{"compound": "MgZr₃Pt₂PdIn₂", "space_group": "Cm", "method": "HISS", "density of states N(E) averaged over approximately EF ± 0.4 eV [states/eV per atom]": 0.306}
{"compound": "Ca₂Cu₅Zn₄", "space_group": "Fmmm", "method": "DFT (r2SCAN)", "average partial charge on calcium by Bader partitioning [e]": 1.40, "average partial charge on copper by Bader partitioning [e]": -0.40, "average partial charge on zinc by Bader partitioning [e]": -0.20}
{"compound": "La₂MgAu₃Ga₄", "space_group": "P4̄m2", "method": "DFT (r2SCAN)", "g(EF) [per eV per atom]": 0.43}
{"compound": "laurionite-type Ba(OH)I", "method": "DFT (r2SCAN)", "bulk modulus K [GPa]": 22}
{"compound": "In4BAs2PSb2", "space_group": "Cm", "method": "DFT (r2SCAN)", "E_f [eV/atom]": -0.14}
{"compound": "defect chalcopyrite ZnGa₂S₄", "system": "zinc-on-gallium antisite (ZnGa), 2b site (0, 0, 0.5), under growth conditions most favorable to the defect", "method": "r²SCAN with HSE06 band edges", "remark": "further charges may be stable", "formation energy ΔEf with the Fermi level at the center of the bandgap [eV]": 0.27}
{"compound": "Sr₃AlTi₂O₉", "space_group": "P3̄m1", "method": "DFT (r2SCAN)", "Sr 4d partial density of states at the Fermi level per eV per Sr atom": 0.027, "Al 3p partial density of states at the Fermi level per eV per Al atom": 0.004, "Ti 3d partial density of states at the Fermi level per eV per Ti atom": 0.005, "O 2p partial density of states at the Fermi level per eV per O atom": 0.46}
{"compound": "Mg₄Rh₃Ir", "space_group": "R3̄m", "method": "PET-OMat-S (machine-learned potential)", "volume per atom [Å3/atom]": 15.2}
{"compound": "hexagonal GaTe", "space_group": "P63/mmc", "system": "+2.4% uniaxial strain along [1-100]", "measured": "GaTe (P63/mmc): highest zone-centre phonon 287.1 cm⁻¹ (film, micro-Raman)", "method": "r²SCAN+D3(BJ)", "remark": "without LO-TO splitting", "highest Γ-point phonon frequency [cm-1]": 286}
{"compound": "Na₅Co₂S₄Br", "space_group": "I4mm", "method": "DFT (r2SCAN)", "per-axis rms displacement of Na atoms from equilibrium at 298 K [Å]": 0.150, "per-axis rms displacement of Co atoms from equilibrium at 298 K [Å]": 0.107, "per-axis rms displacement of S atoms from equilibrium at 298 K [Å]": 0.110, "per-axis rms displacement of Br atoms from equilibrium at 298 K [Å]": 0.159}
{"compound": "Eu2P3O10", "space_group": "Cm", "method": "DFT (r2SCAN)", "average QTAIM atomic volume of Eu [Å^3]": 16.7, "average QTAIM atomic volume of P [Å^3]": 2.8, "average QTAIM atomic volume of O [Å^3]": 14.7}
{"compound": "cubic Heusler Ni₂MnGa", "measured": "ordered moment 0.24 μB (L2_1, for Ni, extrapolated to 0 K by fit, polarised neutron scattering), ordered moment 3.86 μB (L2_1, for Mn)", "method": "HSE06+D3", "spin contribution to the Ni magnetic moment [μB]": 1.00, "spin contribution to the Mn magnetic moment [μB]": 4.00}